wurtzite aluminum antimonide, biaxially strained by +2.4% in the (11-20) plane, cell otherwise fixed by PBEsol => theoretical band gap 0.86 eV [experimental value: unstrained AlSb (phase not stated): band gap = 1.6 eV (indirect, conduction minimum at X)]
A15 triniobium tin (Pm-3n) by MACE-MPA-0 (machine-learned potential) => volume 19.0 Å³/atom [experimental value: volume = 18.42 Å³/atom (diffraction)]
ZnAl2O4 spinel (Fd-3m), +1.6% uniaxial strain along [001] by rigid-ion Morse (force field) => energy relative to the unstrained cell 1.036 meV/atom, uniaxial stress, positive in tension 2.263 GPa
yttrium titanium molybdenum oxide Y2Ti3MoO12 (P2_1/c) by r2SCAN => volume 11.4 Å³/atom
K2PdBr3Cl (Amm2) by r2SCAN (remark: doubtful: it includes the strain energy of another functional's geometry) => energy of mixing from K2PdCl4 and K2PdBr4 in the P4/mmm structure 0.831 meV/atom
cubic LaMn7O12, transition: Curie by PBE force theorem => Curie-Weiss temperature by the force theorem -233 K
Be2(BO3)(OH)·H2O (P1) by r2SCAN+rVV10 => magnetic moment 0.00 μB/atom
ordered GaSe0.5S0.5 (P3m1), two-dimensional crystal, 3-layer-thick film by PBE+D3(BJ) => cleavage energy 0.31 J/m2
BaMgAsH (P3m1) by r2SCAN => static dielectric constant 14.2
MgAlSi (Cmcm) by r2SCAN => density 2.45 g/cm³, energy above competing phases 149 meV/atom, cohesive energy 3.28 eV/atom, states at Fermi level 0.37 per eV per atom
calcium indium telluride CaIn2Te (P4/mmm) by PBEsol => density 5.64 g/cm³, states at Fermi level 0.22 per eV per atom
silver scandium selenide AgScSe2 (R-3m) by r2SCAN, of the electrons alone, at long wavelengths => birefringence 0.195, refractive index 3.058